Calculated properties

formula; symmetry; system; measured; theory; remark; result
La(SH)2Br; P21/m; -; -; HSE; -; "calculated direct gap Eg^dir 3.68 eV; calculated band gap with SOC 3.66 eV"
In2Te3; I41md; -; In2Te3 (F-43m): volume 35.18 Å³/atom (diffraction); r2SCAN+rVV10; -; volume 40.5 Å3/atom
LaK3Te2O9; P63/mmc, no. 194; -; -; r²SCAN; -; ΔHf -1.94 eV/atom
Ba3BO3P; P63/mmc, no. 194; substitutional sulfur impurity at the phosphorus site (S_P), defect formation energy minimized over growth conditions; -; r2SCAN with HSE06 band edges; further charges may be stable; "formation energy at the VBM for charge state +1 -1.12 eV; formation energy at the VBM for charge state 0 1.09 eV"
MgCoB4; Pbam; -; -; r²SCAN; -; "ωp 2.13 eV; √⟨v_F²⟩ 3.62 ×10⁵ m/s; electrical resistivity times electron MFP 41.7 ×10⁻¹⁶ Ω m²; ħω_p,min 1.61 eV; largest principal value of ωp 2.45 eV; product of resistivity and electron mean free path along the most favourable axis 34.0 ×10⁻¹⁶ Ω m²"
AgAl5S8; P-4; -; -; r²SCAN; -; hardening of the highest Raman-active phonon for 1% linear compression 7.85 cm-1
InCd6Tl2Li3Te4Se8; P2, no. 3; (130) facet; -; r2SCAN+rVV10; -; surface energy per unit area 0.47 J/m2
ZnRh2Nb; Pmmn, no. 59; -; -; r²SCAN; -; "reflectance at 450 nm 57 %; reflectance at 550 nm 57 %; reflectance at 633 nm 56 %; reflectance at 650 nm 56 %"
Hf4C2BiAs; P-6m2, no. 187; -; -; r²SCAN; -; bulk modulus K 151 GPa
NbNiPt5; P4/mmm; -; -; r²SCAN; -; bulk modulus K 231 GPa
sodium phosphate monobasic; P21/c, no. 14; -; -; r²SCAN; -; "mean Na Bader volume 8.8 Å³; mean H Bader volume 1.3 Å³; mean P Bader volume 2.9 Å³; mean O Bader volume 17.2 Å³"
Al4SiC4; P63mc; interstitial H, in the growth that favours it most; -; r2SCAN with HSE06 band edges; -; "formation energy at the VBM for charge state +1 0.27 eV; formation energy at the VBM for charge state -1 2.75 eV"
Fddd Ag2SO4(001) on a P4/nmm PbClF(001) substrate; -; -; -; r2SCAN+rVV10; -; "ideal work of separation 0.50 J/m2; shortest interatomic distance across the interface 2.69 Å; interface dipole potential 0.31 eV"
Rb2AgInCl6 double perovskite; Fm-3m; -; -; r2SCAN+rVV10; has imaginary modes; "most imaginary phonon frequency -44 cm-1; high-frequency edge of the phonon DOS 315 cm-1"
CsLiSeO3·2H2O; Cm, no. 8; -; -; r²SCAN; -; "per-atom electron population of the occupied O(2p) states 5.0; occupied O 2p band centre relative to the VBM -2.85 eV"
NbCu2RbTe4; Ama2, no. 40; -; -; r2SCAN+rVV10; -; volume 30.8 Å3/atom
Zr3PbO8; I-42m, no. 121; -; -; HSE; -; "calculated direct gap Eg^dir 3.67 eV; calculated band gap with SOC 3.61 eV; calculated smallest direct gap including spin–orbit coupling (SOC) 3.70 eV"
Ga2CoSe3; P21/m, no. 11; -; -; r2SCAN+rVV10; -; calculated energy gap 0.82 eV
Pu2SbP; P4/mmm; -; -; PET-OMat-S (machine-learned potential); -; volume 26.8 Å3/atom
AgTaO7Se2; Cmcm, no. 63; -; -; r2SCAN+rVV10; -; ΔHf -1.50 eV/atom
IrCuPt4; I422; -; -; PET-OMat-S (machine-learned potential); -; ΔHf 0.24 eV/atom
BaLaBS4; P21/m; (10-1) surface, ending in La over 2 S; -; r²SCAN; -; surface energy per unit area 0.48 J/m2
AuSr2O2F; R-3m, no. 166; -; -; r²SCAN; -; "hull distance 84 meV/atom; cohesion energy 4.82 eV/atom; ρ_calc 6.14 g/cc; spin-orbit-corrected formation energy per atom -2.551 eV/atom"
tin(II) sulfide; Imm2, no. 44; -1% [001] uniaxial strain; unstrained SnS (Pnma): volume 24.19 Å³/atom (diffraction); rev-vdW-DF2; -; volume 24.5 Å3/atom